| compound | space group | system | method | remark | result | experimental value |
|---|---|---|---|---|---|---|
| trigonal LiSi | P3m1, trigonal | - | RPA@r²SCAN | - | ΔEf -0.1 eV atom⁻¹ | LiSi (I41/a): formation enthalpy -37 kJ/mol (at 298 K, from hydrogen sorption equilibria) |
| monoclinic CuS2O5 | C2/c, monoclinic | - | r²SCAN+rVV10 | - | average phonon frequency of the Cu atoms 189 1/cm; average phonon frequency of the S atoms 479 1/cm; average phonon frequency of the O atoms 456 1/cm | - |
| ZrGe | P63/mmc | - | optB88-vdW | - | density of states within about 0.2 eV of the Fermi energy 0.376 states/eV per atom; average Fermi velocity 4.515 10⁵ m/s | - |
| trigonal CaSnP2O8 | P-3, trigonal | - | r²SCAN+SOC | - | SOC-induced valence-band spin splitting 0.00 meV; valence-band spin-splitting strength αv 0.00 eV Å; conduction-band spin splitting Δc 0.00 meV; linear spin-splitting coefficient of the conduction band 0.00 eV Å | - |
| HfMnB4 | P6/mmm | - | r²SCAN+DMFT at 600 K with a fixed double counting | - | relative DMFT spectral weight of the magnetic ions at the poorer gap edge (taken as 0 for no gap or a gap set by a wide band) 0.00 % | - |
| trigonal ZnSb2O6 | P-31m, trigonal | - | r²SCAN | - | B0 143 GPa | - |
| B2 NdCd(110)/monoclinic Al2O3(100) | - | - | r²SCAN+rVV10 with HSE06 band edges | this method failed a lab check: a barrier's change between two metals on one substrate; 4f levels left out | n-type Schottky barrier 1.51 eV; p-type Schottky barrier 5.13 eV | - |
| orthorhombic CaRa3O4 | Cmmm, orthorhombic | - | HISS+SOC | - | Debye temperature ΘD from the average sound velocity 257.0 K | - |
| SrY2O4 | Cmcm | Sr vacancy, in the growth that favours it most | r²SCAN with HSE06 band edges | further charges may be stable | formation energy E_f of the defect with charge +2 for a Fermi level at the top of the valence band 2.90 eV; formation energy E_f of the defect with charge +1 for a Fermi level at the top of the valence band 2.81 eV; formation energy E_f of the defect with charge 0 for a Fermi level at the top of the valence band 3.81 eV; formation energy E_f of the defect with charge -1 for a Fermi level at the top of the valence band 4.70 eV; formation energy E_f of the defect with charge -2 for a Fermi level at the top of the valence band 6.21 eV | - |
| orthorhombic VTmO3 | Pnma, orthorhombic | temp. 300 K | r²SCAN+U | - | upper cut-off frequency enclosing 50% of the integrated spectral thermal conductivity κ(ω) 60 1/cm; upper cut-off frequency enclosing 90% of the integrated spectral thermal conductivity κ(ω) 273 1/cm | - |
| zinc-blende GaN | F-43m | - | vdW-DF-cx | without LO-TO splitting | highest Γ-point phonon frequency 534 1/cm | highest zone-centre phonon 552 cm⁻¹ |
| monoclinic ScY2CaAs4 | P2/m, monoclinic | - | r²SCAN | - | B0 74 GPa | - |
| monoclinic ThBaCs2S4 | P2/m, monoclinic | - | r²SCAN+rVV10 shifted to the HSE06 gap | - | n at 589 nm along the indicatrix axis 38° from the crystallographic c axis 2.13; refractive index n along [010] at λ = 589 nm 2.21; n (λ = 589 nm, E at 20° to a) 2.23 | - |
| Cd6SeS5 | P-62m | - | GGA-PBEsol | - | min. optical phonon freq. at Γ (imag. as negative) 54.97 1/cm | - |
| tetragonal WZrO4 | I41/amd, tetragonal | (110) slab, 5.2 Å slab | GGA-PBEsol | - | work function 3.4 eV | - |
| orthorhombic RhVSi | Pnma, orthorhombic | - | r²SCAN | - | volume dependence of the magnetic moment, ∂ln m/∂ln V 1.69; bulk modulus under hydrostatic loading 187 GPa | - |
| monoclinic Sr2SnO8H8 | P21/c, monoclinic | (100) slab, terminated by H (out of OH), with O, H, O (out of OH) and Sr beneath | r²SCAN | - | displacement of surface hydrogen atoms away from the middle of the slab 0.23 Å | - |
| MgCoO2 | P4/mmm | - | GGA-PBEsol | not the ground state | atomic volume 9 Å3/atom | - |
| cubic RhTa3 | Pm-3n, cubic | - | r²SCAN | - | 5d-projected local density of states at the Fermi level per eV per tantalum atom 0.34; 4d-projected local density of states at the Fermi level per eV per rhodium atom 0.27 | - |
| tetragonal Sn5AsTe4 | I4/mmm, tetragonal | - | r²SCAN+rVV10 | - | tin 5s occupation number per atom 1.8; Sn 5s-band center vs. EF (occupied states) -6.26 eV; tin 5p occupation number per atom 2.0; arsenic 4s occupation number per atom 1.7; As 4s-band center vs. EF (occupied states) -10.38 eV; arsenic 4p occupation number per atom 3.6 | - |
| rhombohedral InAg3F6 | R-3c, rhombohedral | - | r²SCAN | - | electron Fröhlich parameter αe 3.20; Eb (electron polaron) 110 meV; polaron mass for electrons 0.92 mₑ; effective LO phonon energy ħω_LO 33 meV | - |
| β-PaH3 | - | - | r²SCAN | - | net magnetic moment μ 0.4 μB/atom | - |
| monoclinic GaIn2ScN4 | C2/m, monoclinic | - | r²SCAN | - | mean distance d_avg of the 6 nearest atoms from the Ga site 2.191 Å | - |
| monoclinic Nb3SbP6O24 | Pc, monoclinic | - | r²SCAN | - | atomic volume 14 Å3/atom | - |